{"formula": "IrSb₂Tm₅", "sg": "Pbam", "xc": "r2SCAN+rVV10", "shear modulus μ [GPa]": 43, "Young's modulus [GPa]": 107}
{"formula": "InGaP₂(112) [zincblende (110)]/AlGaAs₂(112) [zincblende (110)] interface, lattice match 2", "xc": "r2SCAN+rVV10", "remark": "not checked against measurements", "valence band offset of InGaP₂ with respect to AlGaAs₂ [eV]": -0.09, "conduction band offset of InGaP₂ with respect to AlGaAs₂ [eV]": -0.08}
{"formula": "ordered BaHf₀.₅Ti₀.₅N₂", "sg": "P4mm", "xc": "HSE06", "calculated VBM–CBM gap [eV]": 1.9}
{"formula": "CuFeO₁₂V₄", "sg": "C2", "xc": "r2SCAN+U and HSE06", "remark": "signs depend on the cell's orientation", "piezoelectric coefficient e14 [C/m2]": 0.08, "piezoelectric coefficient e16 [C/m2]": -0.10, "piezoelectric coefficient e21 [C/m2]": 0.18, "piezoelectric coefficient e22 [C/m2]": -0.23, "piezoelectric coefficient e23 [C/m2]": -0.01, "piezoelectric coefficient e25 [C/m2]": 0.01}
{"formula": "FrScSe₂", "sg": "P6₃/mmc", "xc": "r2SCAN", "unit cell dimension a [Å]": 4.064, "length of lattice vector c [Å]": 16.82, "ρ [g/cm^3]": 5.880, "average nearest-neighbor distance [Å]": 2.974}
{"formula": "Al₂O₇Si₂", "sg": "C2/c", "case": "point defect Oᵢ", "xc": "r2SCAN with HSE06 band edges", "(-/2-) level relative to the valence band maximum [eV]": 3.91, "(-/2-) level's depth below the conduction band minimum [eV]": 3.28}
{"formula": "O₈RuTlV₂", "sg": "C2/m", "xc": "r2SCAN", "effective mass of holes at 6° to the c-axis [m_e]": 1.5, "hole effective mass along the b axis [m_e]": 6.3, "hole effective mass at 6° from the normal to the bc plane [m_e]": 21}
{"formula": "NbAs", "sg": "Pnma", "xc": "PBEsol", "calculated VBM–CBM gap [eV]": 0.0, "measured": "NbAs (I41md): band gap = 0 eV (a metal, no gap)"}